DFT results

tetragonal Mg2NaCsSb2 (P4mm, #99); r²SCAN+rVV10; energy above hull (E_hull) 36 meV atom⁻¹; E_coh 2.52 eV/atom; D_calc 3.66 g/cm3; formation enthalpy with spin-orbit coupling -0.664 eV/atom
trigonal CdSmRbCl6 (P-31c, #163); r²SCAN+rVV10; energy separation between the two highest valence bands 0.00 eV
beta-ZnP2 (P21/c, #14), point defect O_P, site 4e at 0.08 0.74 0.89; HSE06 hybrid DFT; transition level ε(+/0) measured from the VBM 0.46 eV; transition level ε(+/0) measured down from the CBM 0.98 eV; transition level ε(0/−) measured from the VBM 0.97 eV; transition level ε(0/−) measured down from the CBM 0.47 eV
tetragonal PuBaRb2F8 (I-4m2, #119); r2SCAN meta-GGA; saturation magnetic polarisation Js 0.21 T
monoclinic Sn2GaMg3 (C2/c, #15); r2SCAN meta-GGA; optical dielectric constant (real part, 633 nm) -22; ε″(633 nm) 35
trigonal InPt2Te3 (P-3m1, #164); r²SCAN+rVV10; average volume of platinum atoms by Bader partitioning 22.2 Å^3; average volume of indium atoms by Bader partitioning 22.1 Å^3; average volume of tellurium atoms by Bader partitioning 27.4 Å^3
orthorhombic TaKO3 (Cmmm, #65); MGGAC; computed Eg 2.82 eV; vs experiment: TaKO3 (Pm-3m): band gap 3.5 eV (powder, diffuse reflectance)
cubic IrSi (P213, #198), (410)-oriented surface; r2SCAN meta-GGA; surface energy γ 1.63 J m-2